First-principles data

Within r2SCAN+U, at the excited state's structure, Ca2Lu2O5 in R-3m is found to have an E_CBM − E(Eu²⁺ 5d) of 0.69 eV.

NaHg2O2I in P6222 was studied in PBE, where its formation enthalpy equals -0.7 eV atom⁻¹.

TiTaCo6 in P-6m2 was studied in EAM (force field), where its softest optical mode frequency at q = 0 (negative if unstable) equals 97.67 cm-1.

K2Mn2O3(SeO3)2 in R3m was studied in r2SCAN+U, where its ρ equals 3.94 g cm⁻³.

Within r2SCAN+U, MnV2O7 in P312 is found to have a formation enthalpy of -2.1 eV atom⁻¹.

As measured, In (A6, I4/mmm) at ambient pressure has a density of 7.31 g/cm³ (298 K). Within PBEsol, body-centered tetragonal indium (pressurized to 0.5 GPa) is found to have a ρ of 7.531 g cm⁻³, an average nearest-neighbor distance ⟨dNN⟩ of 3.267 Å and a ΔV/V of -1.091 %.

As measured, CdTe (F-43m) at ambient pressure has a volume of 34.01 Å³/atom (diffraction). Within Stillinger-Weber (force field), wurtzite cadmium telluride in P63mc (pressurized to 3 GPa) is found to have an average volume per atom of 31 A^3/atom.

In experiments on unstrained Y (P63/mmc), the volume is 33.18 Å³/atom (diffraction). hexagonal close-packed yttrium (+1.5% (11-20) biaxial strain) was studied in PBE, where its average volume per atom equals 34 A^3/atom.